crystal	theory	G [GPa]	tensile modulus [GPa]	Poisson's ratio	D_calc [g/cc]	modulus of hydrostatic compression [GPa]	universal elastic anisotropy index	measured
face-centered cubic Ir	r²SCAN	239	593	0.24	22.5	380	0.17	shear modulus 220.6 GPa, Young's modulus 528 GPa (fcc), Poisson's ratio 0.26, density 22.4 g/cm³ (from specific gravity), bulk modulus 358 GPa (fcc)